compound & space group & case & method & result & measured \\
\hline
alpha-CuAgPO$_4$ & - & - & HSE06 & max abs(m) in Cu atomic spheres 0.78 μ_B & - \\
orthorhombic Si$_2$ON$_2$ & Cmc2$_1$ & - & PBEsol & formation enthalpy -1.73 eV atom⁻¹ & formation enthalpy = -925 kJ/mol (sinoite, 298.15 K) \\
triclinic W$_2$CuLaO$_8$ & P$\bar{1}$ & (100) facet, terminated by O over O and LaO, from the bulk band edges & r2SCAN & conduction band minimum below the vacuum level 3.23 eV & - \\
HoAsSe & Pnma & - & r2SCAN & ⟨V$_{Bader}$⟩(Ho) 15.4 Å³; ⟨V$_{Bader}$⟩(As) 23.0 Å³; ⟨V$_{Bader}$⟩(Se) 27.5 Å³ & - \\
rhombohedral Al$_2$Au$_4$ScY & R$\bar{3}$m & - & r2SCAN & bandwidth of hyperbolic dispersion 0.00 eV; mean imaginary part of the interband dielectric function from 800 to 2500 nm 32 & - \\
tetragonal TbB$_2$C$_2$ & P4/mbm & - & r2SCAN & cell volume per atom 10.3 Å^3/atom & volume = 10.29 Å³/atom (diffraction) \\
orthorhombic GaInAsSb & Pmm2 & uniaxial strain ε = -1.5% along [100] & SCAN & calculated E$_{gap}$ 0.00 eV & - \\
monoclinic Zr$_2$UK$_2$Se$_6$ & C2/m & - & r2SCAN+rVV10 & ⟨V$_{Bader}$⟩(K) 21.7 Å³; ⟨V$_{Bader}$⟩(U) 21.4 Å³; ⟨V$_{Bader}$⟩(Zr) 14.3 Å³; ⟨V$_{Bader}$⟩(Se) 36.1 Å³ & - \\